First-principles data

r²SCAN+rVV10 predicts that C₁₀H₁₁ClN₂O₂S (P-1) has a V/N of 10.2 Å^3/atom.
r²SCAN+rVV10 gives C18H10Cl2 (P-1) a V/N of 10.2 Å^3/atom. When it is measured, the volume is 10.80 Å³/atom (293 K, diffraction).
PBE0 gives NbZrAcO₆ (P-31c) a V/N of 15.0 Å^3/atom.
HSEsol gives Zn₂Ag₄Ba₂SiGe (Pmm2) (superlattice, 1/1 stacking) a V/N of 22.3 Å^3/atom.
r²SCAN+rVV10 gives NiS2 (P21/c) a V/N of 16.5 Å^3/atom. When NiS2 (Pa-3) is measured, the volume is 15.24 Å³/atom (135 K, diffraction).
r2SCAN gives YGdO₂ (P6₃/mmc) a V/N of 18.3 Å^3/atom.
HSE06+D3 predicts that carbon dioxide (P4₂/mnm) (4 GPa) has a V/N of 11.8 Å^3/atom. When CO2 (Pa-3) at ambient pressure is measured, the volume is 14.82 Å³/atom (150 K, diffraction).
PBEsol gives Pt₃Ge₂ (Cmcm) a V/N of 16.0 Å^3/atom. As measured, Pt3Ge2 (Pnma) has a volume of 15.83 Å³/atom (diffraction).
r²SCAN+D3(BJ)-ATM predicts that C₄H₁₂F₄O₂Se₂Sn₂ (P-1) (+2.4% [100] uniaxial strain) has a V/N of 12.0 Å^3/atom.
r²SCAN+rVV10 gives NiScF₆ (R-3) a V/N of 12.3 Å^3/atom.
r²SCAN+U+rVV10 gives lithium cuprate (Immm) a V/N of 9.6 Å^3/atom. In the lab, Li2CuO2 (Immm) shows a volume of 9.80 Å³/atom (diffraction).
vdW-DF3-opt2 gives Cu5Cd2Al (I4/mmm) a V/N of 14.0 Å^3/atom.